Calculations on Li$_2$AgIrF$_8$ in Cmmm with r2SCAN yield an energy above the convex hull of 26 meV/atom, an E$_{coh}$ of 3.79 eV atom⁻¹, a mass per unit volume of 5.33 g/cm^3 and an energy of formation including the spin-orbit interaction of -2.121 eV atom⁻¹.

Calculations on C12H12N2Te2 in P-1 with r2SCAN+rVV10 yield an energy above the convex hull of 209 meV/atom, an E$_{coh}$ of 4.79 eV atom⁻¹, a mass per unit volume of 2.33 g/cm^3 and an energy of formation including the spin-orbit interaction of 0.036 eV atom⁻¹.

With r2SCAN+rVV10, we obtain for At6 Cs2 Li1 Y1 in Fm-3m an energy above the convex hull of 13 meV/atom, a mass per unit volume of 5.94 g/cm^3 and an energy of formation including the spin-orbit interaction of -1.289 eV atom⁻¹.

Calculations on ScAlWO$_6$ in P-31c with r2SCAN yield an energy above the convex hull of 44 meV/atom, an E$_{coh}$ of 6.62 eV atom⁻¹, a mass per unit volume of 6.05 g/cm^3 and an energy of formation including the spin-orbit interaction of -2.991 eV atom⁻¹.

With r2SCAN, we obtain for Ra2InO3Cl in P4/nmm an energy above the convex hull of 0.0 meV/atom, an E$_{coh}$ of 4.65 eV atom⁻¹, a mass per unit volume of 7.52 g/cm^3 and an energy of formation including the spin-orbit interaction of -2.480 eV atom⁻¹.

With r2SCAN, we obtain for HoErAg2Se4 in Cmm2 (remark: 4f levels left out) an energy above the convex hull of 0.0 meV/atom and a mass per unit volume of 7.46 g/cm^3.

Calculations on Pb$_2$Mn(HF$_2$)F$_8$ in P-1 with r2SCAN+U yield an energy above the convex hull of 86 meV/atom, a mass per unit volume of 6.31 g/cm^3 and an energy of formation including the spin-orbit interaction of -2.254 eV atom⁻¹.

With r2SCAN+U, we obtain for MgFeO(BO$_3$) in Pnma an energy above the convex hull of 8 meV/atom and a mass per unit volume of 3.81 g/cm^3.

With r2SCAN, we obtain for SrRuIrO$_6$ in P312 an energy above the convex hull of 14 meV/atom, an E$_{coh}$ of 5.11 eV atom⁻¹, a mass per unit volume of 6.35 g/cm^3 and an energy of formation including the spin-orbit interaction of -1.537 eV atom⁻¹.

With r2SCAN, we obtain for Ba$_6$PuO$_8$ in Fm-3m an energy above the convex hull of 27 meV/atom, an E$_{coh}$ of 5.47 eV atom⁻¹, a mass per unit volume of 6.15 g/cm^3 and an energy of formation including the spin-orbit interaction of -2.944 eV atom⁻¹.

With r2SCAN, we obtain for BeSb$_2$O$_6$ in P4$_2$/mnm an energy above the convex hull of 22 meV/atom, an E$_{coh}$ of 4.62 eV atom⁻¹, a mass per unit volume of 6.27 g/cm^3 and an energy of formation including the spin-orbit interaction of -1.732 eV atom⁻¹.

With r2SCAN+rVV10, we obtain for RbKFe$_2$Se$_4$ in C2 an energy above the convex hull of 2 meV/atom, an E$_{coh}$ of 3.72 eV atom⁻¹ and a mass per unit volume of 4.08 g/cm^3.

Calculations on GdRuO$_4$ in P-1 with r2SCAN yield an energy above the convex hull of 0.0 meV/atom, an E$_{coh}$ of 5.86 eV atom⁻¹ and a mass per unit volume of 7.27 g/cm^3.

Measurements on LiTaO3 (rhombohedral, R3c) find a formation enthalpy of -1416 kJ/mol (powder, 298 K, oxide melt solution calorimetry with thermochemical cycle). Measurements on LiTaO3 (trigonal, R3c) find a density of 7.454 g/cm³ (298 K, X-ray density). With r2SCAN, we obtain for LiTaO3 in C2/m an energy above the convex hull of 62 meV/atom, an E$_{coh}$ of 6.50 eV atom⁻¹, a mass per unit volume of 6.54 g/cm^3 and an energy of formation including the spin-orbit interaction of -2.881 eV atom⁻¹.

With r2SCAN+U+rVV10, we obtain for MgFe$_2$Cl$_8$ in C2/m an energy above the convex hull of 62 meV/atom and a mass per unit volume of 2.47 g/cm^3.

With r2SCAN+rVV10, we obtain for RbInBr$_2$ in Pmmn an energy above the convex hull of 57 meV/atom, an E$_{coh}$ of 2.93 eV atom⁻¹ and a mass per unit volume of 3.96 g/cm^3.